Computed values

[r2SCAN shifted to the HSE06 gap] Ga2O(PO4) (P-1, triclinic): onset of direct absorption at 1 per μm = 5.38 eV, calculated onset above band gap = 0.17 eV, onset of direct absorption at 10 per μm = 5.43 eV, direct absorption at 589 nm = 0.00 per μm, efficiency of an ideal solar cell 0.5 μm thick by direct absorption = 0.0 %
[r2SCAN+rVV10] AuSbSe (Pca21, orthorhombic): electron mass (along c) = 0.16 m_e, electron mass (along a) = 0.29 m_e, electron mass (along b) = 0.50 m_e
[r2SCAN+rVV10] C4H9N4Sb (P-1): shear modulus = 5.2 GPa, Young's modulus = 13.4 GPa, Poisson ratio = 0.28, density = 2.12 g/cm³, hydrostatic bulk modulus = 9.7 GPa, universal anisotropy index = 3.3
[r2SCAN with HSE06 band edges] CaTi2O5 (Pbam), Ti on Ca's site, in the growth that favours it most (remark: further charges may be stable): formation energy with Fermi level at valence band top (charge +3) = -7.35 eV, formation energy with Fermi level at valence band top (charge +2) = -6.24 eV, formation energy with Fermi level at valence band top (charge +1) = -2.77 eV
[PET-OMat-S (machine-learned potential)] TiPd2Ag4 (C2/m, monoclinic), +1% uniaxial deformation along [010]: volume = 17 Å³ per atom
[r2SCAN+rVV10] a-TiO2-Ga2O3-GeO2-SiO2 (molar ratio 35.1:17:24.6:23.4) (remark: a learned potential made the glass): electronic dielectric constant = 3.39, static dielectric constant = 10.3
[r2SCAN+rVV10] 1L GeS supported on W(111) (remark: the sheet didn't stay whole): unrelaxed work of separation = 4.560 J/m², spacing = 1.388 Å, work function of the contact = 4.239 eV, change of vacuum level on adding the sheet = 0.248 eV
[DFT (r2SCAN)] Dy5Ru19P12 (P-62m, hexagonal): elastic constant (C11) = 346 GPa, elastic constant (C12) = 198 GPa, elastic constant (C13) = 155 GPa, elastic constant (C33) = 324 GPa, elastic constant (C44) = 123 GPa
[DFT (PBEsol)] BaPbW2O8 (I-4m2): mean electron effective mass = 1.19 electron masses
[r2SCAN+U] La2MgMnO6 (C2/m): mean Bader basin volume (La) = 17.3 Å³, mean Bader basin volume (Mg) = 4.3 Å³, mean Bader basin volume (Mn) = 6.4 Å³, mean Bader basin volume (O) = 11.9 Å³
[r2SCAN+rVV10 with HSE06 band edges] 1L-PtTeS/1L-PdS2: electron barrier from the lower sheet into the upper = -1.06 eV
[hybrid DFT (HSE06)] PbF2 (Fm-3m, cubic): calculated band gap = 5.7 eV [experiment: band gap = 5.84 eV (298 K, reflectance)]
[r2SCAN+U + spin-orbit coupling] Ca4NiO6 (R-3c, rhombohedral) (remark: The holes are so heavy that they may hop rather than move in bands, which the calculation assumes): undoped conductivity over relaxation time (900 K) = 0.00014 ×10¹⁸ per Ω m s
[DFT (r2SCAN)] Ag2Ga3Sn (C2/m, monoclinic): mean distance from the Ga site to its 12 nearest neighbours = 3.007 Å
[r2SCAN+D3(BJ)] ZrTe2 (P63mc, hexagonal), at the lattice parameters of TiTe2 (remark: without LO-TO splitting): highest zone-center phonon frequency = 247 cm⁻¹
[hybrid DFT (HSE06)] ZnO, O migration by the vacancy mechanism, wurtzite, charge +2 (remark: not checked against measurements): migration barrier (one hop, over the shortest distance, 3.21 Å) = 1.61 eV
[r2SCAN+rVV10] RhZr2Te4 (C2/m, monoclinic): formation energy = -0.9 eV per atom
[DFT (r2SCAN)] SrHfF6 (R-3m, rhombohedral): lowest optical phonon at the zone centre (negative if imaginary) = -68.64 cm⁻¹, mean electronic relative permittivity = 2.297, long-wavelength refractive index (mean over directions) = 1.516, birefringence (extraordinary less ordinary index) = 0.027
[DFT (r2SCAN)] LaYCoCu (Amm2, orthorhombic): log moment slope with log volume = 1.58, hydrostatic bulk modulus = 53.5 GPa
[DFT (r2SCAN)] Pd8Te (I4/mmm, tetragonal): states at Fermi level with spin-orbit coupling = 0.98 per eV per atom
[HSE06+BSE] KSr2O6I (R-3, rhombohedral): binding energy of the lowest direct exciton = 2.033 eV, refractive index at 589 nm with excitons = 1.846
[r2SCAN+U] VOF (Ama2, orthorhombic): mean Bader basin volume (V) = 8.2 Å³, mean Bader basin volume (O) = 12.9 Å³, mean Bader basin volume (F) = 11.9 Å³
[DFT (r2SCAN)] Na3Pr(BO3)2 (P21/c, monoclinic): elastic constant (C11) = 168 GPa, elastic constant (C12) = 29.9 GPa, elastic constant (C13) = 39.9 GPa, elastic constant (C22) = 101 GPa, elastic constant (C23) = 54.0 GPa, elastic constant (C33) = 98.1 GPa
[DFT (r2SCAN)] TiRhP (P-62m): density = 7.324 g/cm³, mean distance to the nearest neighbour = 2.429 Å, lattice constant a = 6.249 Å, lattice constant c = 3.655 Å, mean distance from the Ti site to its 11 nearest neighbours = 2.743 Å